DFT results

formula; space group; system; method; remark; result; experimental value
GaRh2Pt; Cmmm; -; PET-MAD-S 1.6 (machine-learned potential); -; "polycrystalline shear modulus in the Voigt-Reuss-Hill approximation 97.67 GPa; isotropic Young's modulus in the Voigt–Reuss–Hill (VRH) scheme 256.6 GPa; isotropic Poisson ratio (VRH) 0.313; vL (polycrystal) 5.092 km/s; polycrystalline shear wave velocity 2.655 km/s; θD^el 366.1 K"; -
lead diselenide (PbSe2); I4/mcm; -; r2SCAN+rVV10; -; formation energy -0.42 eV atom⁻¹; -
ZrAgZn; C2/m; -; DFT-r2SCAN; -; "electric field gradient Vzz at Zn -4.80 ×10²¹ V/m²; electric field gradient asymmetry η at the zinc nucleus 0.90; magnitude of the Zn quadrupole coupling constant 14.2 MHz; Zn NQR frequency ν_NQR (highest line) 3.81 MHz"; -
rocksalt europium sulfide; -; -; HSEsol; -; "rigidity modulus μ of the isotropic aggregate 39.3 GPa; polycrystalline Young's modulus E 95.0 GPa; isotropic Poisson ratio ν 0.210; C11 136 GPa; C12 13.7 GPa; C13 13.7 GPa"; C11 = 131 GPa (cubic, 77 K), C12 = 11 GPa (ultrasonic velocity)
O0.625Al0.25Si0.125 glass; -; Ga_Al defect, mean over sites, Fermi level at the valence band's top, against α-Ga and fcc Al; DFT-r2SCAN; "the same calculation in HSE06 failed its lab check; a learned potential made the glass"; "E_f (q = +1) 3.15 eV; E_f (q = 0) 2.99 eV; E_f (q = -1) 7.17 eV; E_f (q = -2) 10.59 eV"; -
In0.3125Ga0.6875As0.8125Sb0.1875/Al0.625Ga0.375As0.5625Sb0.4375 heterojunction on a (001) InP substrate; -; -; HSE06 + SOC; -; "conduction band discontinuity ΔEc (positive if higher in Al0.625Ga0.375As0.5625Sb0.4375) 0.896 eV; valence band discontinuity ΔEv (positive if higher in In0.3125Ga0.6875As0.8125Sb0.1875) 0.133 eV; theoretical Eg(In0.3125Ga0.6875As0.8125Sb0.1875) 0.513 eV; theoretical Eg(Al0.625Ga0.375As0.5625Sb0.4375) 1.54 eV"; -
AuCa3; Cmcm; -; DFT-r2SCAN; -; "elastic shear modulus 10.6 GPa; E 28.1 GPa; Poisson's ratio ν 0.32; crystallographic density Dx 3.99 g/cm^3; bulk modulus under hydrostatic loading 26.0 GPa; universal elastic anisotropy (AU) 0.80"; -
PtLa2; C2/m; -; DFT-r2SCAN; -; "La 5d electron count per atom (filled states) 2.1; DOS-weighted average of E − EF over occupied La 5d states -1.79 eV; La 4f electron count per atom (filled states) 0.1; DOS-weighted average of E − EF over occupied La 4f states -2.01 eV; Pt 5d electron count per atom (filled states) 8.9; DOS-weighted average of E − EF over occupied Pt 5d states -3.58 eV"; -
InLaSr2Se4; P2/m; -; r2SCAN+rVV10; -; formation energy -1.91 eV atom⁻¹; -
copper germanate (CuGeO3); C2/m; -; r2SCAN+U+rVV10; -; "magnitude of the Ge quadrupole coupling constant 15.6 MHz; Ge NQR frequency ν_NQR (highest line) 2.54 MHz"; -
(101)-oriented C12H12Dy2N2O16 surface; P-1; top layer a half-occupied layer of H, then O, from the bulk band edges; DFT-HSE06; 4f levels left out; surface electron affinity 2.90 eV; -
InCeSrBr6; P-31c; -; DFT-HSE06; -; largest sphere-integrated Ce moment magnitude 0.99 μ_B; -
Cu2TeSe6; P-31m; -; DFT-HSE06; without LO-TO splitting; ω_max(Γ) 180 cm-1; -
PrKTe2; R-3m; holes; DFT-HSE06; -; "max. power factor/τ (T = 300 K) 8.3 ×10¹⁰ W/(m K² s); max. power factor/τ (T = 600 K) 21 ×10¹⁰ W/(m K² s); max. power factor/τ (T = 900 K) 37 ×10¹⁰ W/(m K² s)"; -
Li2CsBrCl2; Cmcm; -; r2SCAN+rVV10; -; "energy above hull (E_hull) 47 meV per atom; cohesive energy 3.41 eV atom⁻¹; crystallographic density Dx 3.04 g/cm^3"; -
ZnHgSe2; Pna21; -; HSE06 + SOC; -; "undoped electrical conductivity over relaxation time at 600 K 0.00029 ×10¹⁸ per Ω m s; undoped electrical conductivity over relaxation time at 900 K 0.012 ×10¹⁸ per Ω m s"; -